Within LDA, RuGa (space group Pm-3m) (fixed RuSi cell) is found to have a computed electronic band gap of 0.00 eV.

Within r2SCAN+rVV10, NbReO6 (space group P1) is found to have a computed electronic band gap of 2.04 eV.

Within HSE06@PBE, vacancy-ordered double perovskite Cs2SnCl6 (space group Fm-3m) (at 4.5 GPa) is found to have a computed electronic band gap of 3.60 eV. Experiment gives Cs2SnCl6 (vacancy-ordered double perovskite, Fm-3m) at ambient pressure a band gap of 3.9 eV.

The (11-20) surface of GaAlAsSb (space group R3m) (8.3 Å film) was studied in PBE+D3(BJ), where its computed electronic band gap equals 0.80 eV.

Within r2SCAN, CsHBr2 (space group C2/m) is found to have a computed electronic band gap of 5.08 eV.

Within r2SCAN, K3ReH6 (space group Fm-3m) is found to have a computed electronic band gap of 0.52 eV.

Ca5P8 (space group C2/m) was studied in r2SCAN, where its computed electronic band gap equals 1.41 eV.

Within HSE06@PBE, Mg3ZnSe4 (space group Cm) is found to have a computed electronic band gap of 3.05 eV.

L12 scandium trialuminide (at 12 GPa) was studied in PBE, where its computed electronic band gap equals 0.00 eV.

Mn2(OH)3I (space group P21/m) was studied in r2SCAN, where its computed electronic band gap equals 2.10 eV.

Within PBEsol, MoTiN2 (space group P-6m2) (fixed HfTiN2 cell) is found to have a computed electronic band gap of 0.00 eV.

Within r2SCAN, ScAlN2 (space group P4/nmm) is found to have a computed electronic band gap of 0.64 eV.

lonsdaleite (carbon) was studied in PBE, where its computed electronic band gap equals 3.35 eV. As measured, C (diamond, Fd-3m) has a band gap of 5.47 eV.

chalcopyrite CGSe (space group I-42d) was studied in DD-r2SCANH with spin-orbit coupling, where its computed electronic band gap equals 1.27 eV. When it is measured, the band gap is 1.68 eV (chalcopyrite, 300 K).

Within HSE06, TlCrS2 (space group R-3m) is found to have a computed electronic band gap of 0.25 eV.

Sr2ThS3 (space group P63/mmc) was studied in HSE06, where its computed electronic band gap equals 0.13 eV.